Simulation summary

Formula; Symmetry; System; Method; Remark; Result; lab value
amorphous Si0.55Al0.36Zr0.09O1.82; -; -; r2SCAN+rVV10; "a learned potential made the glass; this method failed its lab check; its conductivities tend to be low"; "thermal conductivity at 100 K from Allen-Feldman theory 0.427 W/(m·K); thermal conductivity at 150 K from Allen-Feldman theory 0.597 W/(m·K); thermal conductivity at 200 K from Allen-Feldman theory 0.717 W/(m·K); thermal conductivity at 250 K from Allen-Feldman theory 0.806 W/(m·K); thermal conductivity at 400 K from Allen-Feldman theory 0.963 W/(m·K); thermal conductivity at 500 K from Allen-Feldman theory 1.02 W/(m·K)"; -
MgAgCl3; #162; Mg-site Al, 1/6 substitution; DFT (r2SCAN); -; substitutional energy 3.19 eV; -
Mg5CdO6; C2/m; Mg vacancy, site 4h at 0 0.17 0.5; r2SCAN with HSE06 band edges; further charges may be stable; "transition level ε(−1/−2) measured from the VBM 1.21 eV; transition level ε(−1/−2) measured down from the CBM 3.34 eV"; -
CuGaCrO4; #91; -; hybrid DFT (HSE06); -; calculated VBM–CBM gap 3.28 eV; -
Be3Al2SiS8; P-4; -; DFT (r2SCAN); -; "calculated density 2.40 g/cm³; decomposition energy (negative if stable) 39 meV atom⁻¹; atomization energy per atom 4.44 eV/atom"; -
AlB2-type YSi2(11-20) covered by Mo5Si3(100); -; -; r2SCAN+rVV10; -; "ideal work of separation (W_sep) 3.10 J/m2; d_min (film–substrate) 2.39 angstrom; interfacial contact potential 0.541 eV"; -
Ta4NbW; #38; -; WC; -; DOS within ~0.4 eV of EF 1.145 states/eV per atom; -
(2 1 0) ordered Mg0.75Zn0.25O surface; #215; outermost layer Zn (out of MgZn), subsurface half a layer of O, half a layer of Mg and 2 O, from the bulk band edges; DFT (r2SCAN); -; valence band maximum below the vacuum level 5.84 eV; -
fcc Al; -; -; DFT (r2SCAN); -; average volume per atom 15.9 Å³/atom; volume 16.41 Å³/atom (diffraction)
ScAlSe3; #40; -; r2SCAN+rVV10; without LO-TO splitting; highest optical phonon frequency at Γ 407 cm^-1; -
Zr3Ga7; C2/m; -; DFT (r2SCAN); -; "elastic tensor component C11 154 GPa; elastic tensor component C12 59.5 GPa; elastic tensor component C13 81.0 GPa; elastic tensor component C22 192 GPa; elastic tensor component C23 75.0 GPa; elastic tensor component C33 194 GPa"; -
In(101)/ML WSe2; -; -; r2SCAN+rVV10; -; "energy per unit area to separate the interface into unrelaxed slabs 0.396 J/m2; equilibrium interlayer distance deq 3.36 angstrom; contact work function 3.92 eV; VL shift on addition of the two-dimensional layer 0.0659 eV"; -
Na2LiMoCl6; #146; -; r2SCAN+U; -; electron band mass 4.30 mₑ; -
S in place of Si at the interface of Ti5Si3(10-11) on Si(001); -; 1.69×10¹⁴ per cm²; hybrid DFT (HSE06); "another sort of site lies lower; a lone dopant may differ; an idealized interface; the same calculation in r2SCAN failed its lab check"; ΔΦBn (doped − undoped) 0.03 eV; -
SmOF; R-3m; interstitial H; DD-RSH-CAM; 4f levels left out; "transition level ε(+1/−1) measured from the VBM 5.01 eV; transition level ε(+1/−1) measured down from the CBM 2.98 eV"; -
HfZrTiPd4As4; Pm; -; DFT (r2SCAN); -; "mean atoms-in-molecules (AIM) charge on Hf 1.73 e; mean atoms-in-molecules (AIM) charge on Zr 1.73 e; mean atoms-in-molecules (AIM) charge on Ti 1.46 e; mean atoms-in-molecules (AIM) charge on Pd -0.46 e; mean atoms-in-molecules (AIM) charge on As -0.77 e"; -
Al(111) covered by AuSn(0001); -; -; r2SCAN+rVV10; -; d_min (film–substrate) 2.48 angstrom; -
W2GaSi3; P4mm; -; DFT (r2SCAN); -; "bare intraband plasma frequency ħω_p 3.65 eV; minimum Drude plasma frequency over polarization directions 2.30 eV; energy of the lowest plasmon mode 21.13 eV; αs (opaque sample) 55 %; daylight transmission at 10 nm thickness 28 %; bandwidth of hyperbolic dispersion 0.00 eV"; -
Ba2SiSe4; P21/m; at 600 K; r2SCAN+rVV10; -; "lattice thermal conductivity 0.48 W/(m·K); lattice thermal conductivity κ_pure of isotopically pure material 0.48 W/(m·K); lattice thermal conductivity κL for 100 nm grains 0.44 W/(m·K); lattice contribution to the thermal diffusivity 0.35 mm²/s; heat capacity at constant volume (Cv) 1.36 MJ/(m³ K); heat-capacity-weighted anharmonic phonon linewidth as a percentage of frequency 7.1"; -
SrGa2Si2; #139; -; DFT (r2SCAN); -; "interband ε2 at 0.5 eV 13; interband ε2 at 0.75 eV 6.6; interband ε2 at 1 eV 9.0; interband ε2 at 1.25 eV 21; interband ε2 at 1.5 eV 21; interband ε2 at 2 eV 20"; -
PdSi/a-HfO2; -; -; r2SCAN with HSE06 band edges; "a learned potential made the glass; doubtful"; EF − Ev at the interface 3.764 eV; -
scheelite-type LuPO4; -; Ag in an interstitial position; the study of a defect (r2SCAN, against HSE06's band edges); -; "defect formation energy E_f (EF at midgap, most favorable chemical potentials) 7.18 eV; formation energy of interstitial Ag at mid-gap, referenced to elemental Ag 7.18 eV"; -
(1 0 0) wurtzite-derived Mg2SbN3 surface; #36; outermost layer Mg, subsurface N, from the bulk band edges; DFT (r2SCAN); -; valence band maximum below the vacuum level 5.02 eV; -
YB12 on InGaAs2(110); -; -; r2SCAN with HSE06 band edges; this method failed its lab check; EF − Ev at the interface 0.70 eV; -